First-principles data

MnNi6Hg [P4/mmm, #123]
functional: vdW-DF
total magnetic moment per atom: 0.71 μ_B/atom

CsRhPdSb2 [I-4m2]
functional: r2SCAN+rVV10
total magnetic moment per atom: 0.00 μ_B/atom

ScRe4Ge2 [P42/mnm]
functional: DFT (r2SCAN)
total magnetic moment per atom: 0.00 μ_B/atom

Y3In2 [P4/mbm]
functional: DFT (r2SCAN)
total magnetic moment per atom: 0.00 μ_B/atom

TiP-type HfP [P63/mmc]
functional: DFT (r2SCAN)
total magnetic moment per atom: 0.00 μ_B/atom

Heusler MnCo2Si
functional: DFT (LDA)
total magnetic moment per atom: 1.22 μ_B/atom
expt.: saturation moment per atom = 1.268 μB (L2_1 full Heusler, 4 K, neutron diffraction)

Mn5Ge2 [Ibam, #72]
functional: DFT (r2SCAN)
total magnetic moment per atom: 0.34 μ_B/atom
expt.: Mn5Ge2 (κ, low-temperature phase): saturation moment per atom = 0.14 μB (100 K, N-type ferrimagnet, compensation point 395 K)

Mn2PdPt [I4/mmm]
functional: DFT (r2SCAN)
total magnetic moment per atom: 0.00 μ_B/atom

TiTa8 [I4/mmm, #139]
functional: DFT (r2SCAN)
total magnetic moment per atom: 0.00 μ_B/atom

C26H18Br4CuN4O2 [P-1]
functional: r2SCAN+rVV10
total magnetic moment per atom: 0.02 μ_B/atom

marcasite-type FeSe2 [Pnnm]
functional: DFT (r2SCAN)
total magnetic moment per atom: 0.00 μ_B/atom

FePd2Cu [P4/mmm, #123]
functional: rev-vdW-DF2
total magnetic moment per atom: 0.87 μ_B/atom

La6CoNiSn2 [I4/mmm, #139]
functional: DFT (r2SCAN)
total magnetic moment per atom: 0.00 μ_B/atom

Mn5Ir4 [I4/mmm]
functional: DFT (LDA)
remark: not the ground state; doubtful
total magnetic moment per atom: 0.75 μ_B/atom

MgMn3SSe3 [P3m1, #156]
functional: PBEsol+SOC
total magnetic moment per atom: 1.87 μ_B/atom

LiBeAl3Si33C36 [Cm, #8]
functional: r2SCANh
total magnetic moment per atom: 0.00 μ_B/atom

In2BiAs [I-42d, #122]
functional: r2SCAN+rVV10
total magnetic moment per atom: 0.00 μ_B/atom

YAgO2 [P6_3/mmc, #194]
functional: DFT (r2SCAN)
total magnetic moment per atom: 0.00 μ_B/atom

GdTaO4 [P2/c, #13], shear strain of +1.5% between the [010] and [100] directions
functional: DFT (r2SCAN)
total magnetic moment per atom: 1.17 μ_B/atom
expt.: unstrained GdTaO4 (C2/c): saturation moment per atom = 1.147 μB (powder, saturating magnetisation at 2 K and 9 T)

NbCr [Pm-3m, #221]
functional: DFT (r2SCAN)
total magnetic moment per atom: 0.38 μ_B/atom

pyrochlore Gd2Sn2O7
functional: DFT (r2SCAN)
total magnetic moment per atom: 0.00 μ_B/atom

Li2LaGdF8 [I-4, #82]
functional: DFT (r2SCAN)
total magnetic moment per atom: 0.58 μ_B/atom

Y2NiRh3Ge4 [P-4m2, #115]
functional: DFT (r2SCAN)
total magnetic moment per atom: 0.05 μ_B/atom

LuFeO3 [R-3c]
functional: PBEsol+SOC
total magnetic moment per atom: 0.67 μ_B/atom
expt.: LuFeO3 (orthoferrite, Pnma): saturation moment per atom = 0.0108 μB (in a saturating field, weak ferromagnetic moment of canted antiferromagnet)

MnNi3Rh4 [Pmma, #51]
functional: DFT (r2SCAN)
total magnetic moment per atom: 0.64 μ_B/atom

W2V2STe7 [P3m1, #156], (0001) biaxial strain, ε = +1%
functional: r2SCAN+rVV10
total magnetic moment per atom: 0.16 μ_B/atom

YbYI5 [R3m, #160]
functional: r2SCAN+rVV10
total magnetic moment per atom: 0.00 μ_B/atom

GaSiAs [Imm2]
functional: r2SCAN+rVV10
total magnetic moment per atom: 0.00 μ_B/atom

Cs2KMnF6 [Fm-3m]
functional: r2SCAN+rVV10
total magnetic moment per atom: 0.40 μ_B/atom

CdV2Te4 [C2/m]
functional: DFT-PBEsol
total magnetic moment per atom: 0.57 μ_B/atom

Hf2CoPd9 [P4/mmm, #123]
functional: DFT-PBEsol
total magnetic moment per atom: 0.24 μ_B/atom

Sr2CaGe2N2 [P2_1/m, #11]
functional: DFT (r2SCAN)
total magnetic moment per atom: 0.00 μ_B/atom